Computed values

Sc8PTe3Se3 (#166) | r2SCAN | Sc 3d projected DOS at the Fermi level (states/eV per Sc atom) 0.70 | P 3p projected DOS at the Fermi level (states/eV per P atom) 0.017 | Te 5s projected DOS at the Fermi level (states/eV per Te atom) 0.003 | Te 5p projected DOS at the Fermi level (states/eV per Te atom) 0.055 | Se 4p projected DOS at the Fermi level (states/eV per Se atom) 0.035
Rb2PbCl4F2 (#12) | r²SCAN+rVV10 | me* 1.10 m0
BiPtTe (Pmn21) | r²SCAN+rVV10 | principal EFG component Vzz at the Bi site 53.0 ×10²¹ V/m² | ηQ(Bi) 0.03 | modulus of the bismuth nuclear quadrupole coupling e²Qq/h 541 MHz | highest zero-field quadrupole resonance frequency of the Bi nuclei 90.1 MHz | principal EFG component Vzz at the Te site 13.4 ×10²¹ V/m² | ηQ(Te) 0.27
MnCo2FeN (#123) | LDA | computed energy gap 0.00 eV
NiB(111) (Cmcm)/SrAu2O4(100) (I41/a) contact | r²SCAN+rVV10 with HSE06 band edges (remark: this method failed a lab check: a barrier's change between two metals on one substrate) | φBn 1.58 eV | φBp 1.54 eV
MgIrZn2 (#139), (100) surface plane, 7.6-Å-thick slab | r2SCAN | mean nearest-neighbour distance 2.615 Å | film thickness (nucleus to nucleus) 6.006 Å | shortest interatomic distance 2.590 Å
CaMg2 (#139) | r2SCAN | average atomic basin volume of calcium from Bader analysis 18.1 Å3 | average atomic basin volume of magnesium from Bader analysis 33.2 Å3
TaNb2Al (#123) | PET-OMAD-S (machine-learned potential) | ΔHf -0.13 eV/atom
Sc4O4I3Br (Cm) | DD-r²SCANH+SOC | computed energy gap 3.68 eV
Ca2SnO4 (#55), +3% equibiaxial strain in (001) | PET-MAD-S 1.6 (machine-learned potential) | mean atomic volume 13.6 Å³ per atom; vs observed: unstrained Ca2SnO4 (Pbam): volume = 13.02 Å³/atom (diffraction)
Ta2Nb2CN (#156) | PET-OMAD-S (machine-learned potential) | GH 83.00 GPa | E_Hill 222.0 GPa | elastic modulus C11 385.0 GPa | elastic modulus C12 122.4 GPa | elastic modulus C13 162.1 GPa | elastic modulus C33 382.9 GPa
PrNiB2 (#38) | PET-OMat-S (machine-learned potential) | ΔHf -0.23 eV/atom
C4H4CoN2O6V2 (#15) | r²SCAN+rVV10 | percent change in lattice parameter a per 1% change in volume 0.04 | per cent change in b-axis length for a unit-cell volume change of 1 per cent 0.60 | relative change in cell parameter c (%) for a relative volume change of 1% 0.32
ordered Mg0.25Zn0.75Se (#215), electrons as charge carriers | r²SCAN + spin-orbit coupling | S (900 K, doping 1e+18 cm⁻³) -398 μV K⁻¹ | S (900 K, doping 1e+19 cm⁻³) -209 μV K⁻¹ | S (900 K, doping 1e+20 cm⁻³) -73 μV K⁻¹
Mg2V2O7 (#15) | HSE06 | computed energy gap 4.73 eV
Bi2CuAlS5 (#36), ISPIN = 1 | r²SCAN+rVV10 | mean atomic volume 22.1 Å³ per atom
Hf4CNS2 (#164) | r2SCAN | bulk modulus 186 GPa
Cu2GeTe3(101) (Imm2) on top of MnPd(110) (P4/mmm) | r²SCAN+rVV10 | work of separation per unit area 1.59 J/m^2 | shortest interfacial contact distance 2.70 Å | work function of Cu2GeTe3 minus that of MnPd 0.293 eV
Li2Co(PO4)F (Pnma) | HSE06 | computed energy gap 4.86 eV
La3ZnIn2 (#123), +0.75% equibiaxial strain in (001) | r2SCAN (remark: without LO-TO splitting) | maximum zone-center phonon frequency (no LO-TO splitting) 113 cm⁻¹
BeCN2 (I-4m2) | r2SCAN | me* 0.75 m0
Sc6BiSb3Te2 (#5) | r2SCAN | average distance between Sb and its 6 nearest neighbours 2.923 Å | average distance between Bi and its 6 nearest neighbours 2.974 Å
YFe2Si2 (#139), (105) surface plane, ISPIN = 1 | PBEsol | WF 3.90 eV
Y2TeS2 (Immm) | r²SCAN+rVV10 | principal EFG component Vzz at the Y site 2.00 ×10²¹ V/m² | ηQ(Y) 0.33 | principal EFG component Vzz at the Te site -6.69 ×10²¹ V/m² | ηQ(Te) 0.53 | principal EFG component Vzz at the S site 0.25 ×10²¹ V/m² | ηQ(S) 0.56